First-principles data

HSEsol run on TiV4Nb in F-43m finished: electronic density of states near the Fermi level (within about 0.2 eV) = 1.501 states/eV per atom
DFT-r2SCAN run on Tb4GaS3 (100) surface in Pm-3m (remark: on the Tb2GaS side of (100), N next to Tb, H to Ga and Tb) finished: r²SCAN barrier height ΔE‡ for dissociating adsorbed NH3 = 1.09 eV, E_a(NH3(g) dissociative adsorption, r2SCAN) = 0.22 eV, NH3 dissociated-state energy with the fragments next to each other (r2SCAN meta-GGA) = -0.54 eV, transition-state energy E_TS for dissociative adsorption of NH3 (r²SCAN) = 0.222 eV
DFT-r2SCAN run on MgIn5Sn in P4/mmm finished: electric field gradient V_zz at Mg = 0.06 ×10²¹ V/m², η_Q(Mg) = 0.00, magnitude of the Mg quadrupole coupling constant = 0.304 MHz, frequency of the uppermost Mg NQR line = 0.091 MHz, electric field gradient V_zz at Sn = 3.32 ×10²¹ V/m², η_Q(Sn) = 0.00
r²SCAN+U run on CaFe2O4 in Pnma finished: mean Ca on-site force constant = 151 N/m, mean Fe on-site force constant = 232 N/m, mean O on-site force constant = 178 N/m
DFT-r2SCAN run on Y3MgCu2AgIn2 in Amm2 finished: calculated E_gap = 0.0 eV
DFT-r2SCAN run on CsAsF6 in R-3 finished: Fröhlich α (electrons) = 6.70, hole Fröhlich coupling constant = 42.2, averaged LO-phonon energy E_LO = 25 meV
r²SCAN with HSE06 band edges run on ZnSeO3 in Pnma, Zn vacancy finished: double acceptor level (-/2-) above E_v = 1.39 eV, double acceptor level (-/2-) below E_c = 3.79 eV
DFT-r2SCAN run on Cu2Si2As3P in C2 finished: λ_dip (reflectance) = 580 nm, reflectance at the dip = 13 %
r²SCAN+rVV10 run on orthorhombic BiSbSe3 in Pnma finished: CBM effective mass = 0.43 m_e
r²SCAN+rVV10 run on BaCaSi in Pnma finished: modulus of rigidity = 21 GPa, E-modulus = 52 GPa
r²SCAN+rVV10 run on RbAuSe in Cmcm, at 300 K finished: constant-volume volumetric heat capacity ρc_v = 1.29 MJ/(m³ K), percentage ratio of third-order to harmonic forces under classical thermal sampling = 25
DFT-HSE06 run on Pb0.622Ge0.378Se in Fm-3m, disordered solid solution (remark: The cell didn't keep the structure that is given, since the atoms of one kind of site moved 0.12 Å together, so its values are those of a distorted form) finished: calculated band gap in the presence of spin-orbit coupling = 0.82 eV
r²SCAN+rVV10 run on La3SnO in Cmmm finished: ρ × λ (worst axis) = 29.0 ×10⁻¹⁶ Ω m²
DFT-r2SCAN run on Hf6Co5Cu in Immm finished: magnetization = 0.25 T, Fermi-level spin polarization = 42 %
r²SCAN + spin-orbit coupling run on NaLi2Nb3N6 in C2/m finished: r2SCAN gap with SOC = 1.27 eV
r²SCAN+rVV10 with HSE06 band edges run on PtTeSe/MoSe2 vdW heterojunction (remark: this method failed a lab check: barrier for holes) finished: valence-band edge of the bottom layer above that of the top layer = -0.0405 eV
r²SCAN+rVV10 run on NaGa2PSe2 (001) surface in I-4m2 (remark: may be polar) finished: surface formation energy = 1.0 J/m2
MACE-MPA-0 (machine-learned potential) run on PtAu4In in P-6m2 finished: elastic stiffness coefficient c11 = 157.1 GPa, elastic stiffness coefficient c12 = 148.1 GPa, elastic stiffness coefficient c13 = 85.00 GPa, elastic stiffness coefficient c33 = 217.5 GPa, elastic stiffness coefficient c44 = -0.68 GPa
DFT-r2SCAN run on La2AlGe in P21/m finished: number of electrons in occupied 5d states per La atom = 2.1, occupied La 5d band centre relative to E_F = -1.52 eV, number of electrons in occupied 4f states per La atom = 0.1, occupied La 4f band centre relative to E_F = -1.24 eV, number of electrons in occupied 3p states per Al atom = 2.1, occupied Al 3p band centre relative to E_F = -1.75 eV
SevenNet-l3i5+D3(BJ) (machine-learned potential) run on Bi2Se2BrCl in Pm finished: ω_max(Γ) of the simulation cell = 177.3 1/cm
DFT-HSE06 run on LaPdP in P-6m2 finished: calculated E_gap = 0.0 eV
DFT-HSE06 run on C10H12I4N2Pb in P21/c finished: calculated E_gap = 2.6 eV
rev-vdW-DF2 run on HfTiS4 in P-6m2, 1 + 1 superlattice finished: calculated E_gap = 0.0 eV
PET-MAD-S 1.6 (machine-learned potential) run on WAlO4 in C2/m finished: energy relative to the P21/c ordering = 17.82 meV/atom
DFT-r2SCAN run on Dy5Co2Au in I4/mcm finished: formation energy per atom = -0.3 eV atom⁻¹
r²SCAN+rVV10 run on Cs3Bi2Br9 perovskite finished: ∂E_g/∂p = -129 meV/GPa, calculated derivative of the band gap with respect to ln V = 2.03 eV, calculated volume deformation potential of the minimum direct band gap = 1.55 eV, bulk modulus (K) = 15.8 GPa; vs experiment: bulk modulus = 12.3 GPa (powder)
r²SCAN+rVV10 with HSE06 band edges run on Mo (110)/In2O3 (110) (bixbyite structure) finished: electron Schottky barrier = -0.49 eV
DFT-r2SCAN run on AgRuO3 in Pmmm finished: Ag 4d partial density of states at the Fermi level per eV per Ag atom = 0.31, Ru 4d partial density of states at the Fermi level per eV per Ru atom = 1.02, O 2p partial density of states at the Fermi level per eV per O atom = 0.30
r²SCAN+rVV10 run on CsNaMg2Sb2 in P4mm finished: Mg–Sb nearest-neighbor distance = 2.86 angstrom, Na–Mg nearest-neighbor distance = 3.39 angstrom, Cs–Sb nearest-neighbor distance = 3.82 angstrom
DFT-r2SCAN run on Ba6Sr8Ni in R-3 finished: crystal density = 3.07 g/cm3
r²SCAN + spin-orbit coupling run on CoNi2PtN in P4/mmm finished: orbital moment of Ni for c-axis magnetisation = 0.024 μB, orbital moment of Pt for c-axis magnetisation = 0.102 μB, orbital moment of N for c-axis magnetisation = 0.000 μB
DFT-r2SCAN run on farringtonite Mg3(PO4)2 in P21/c finished: volume = 12 Å3/atom; vs experiment: volume = 10.99 Å³/atom (diffraction)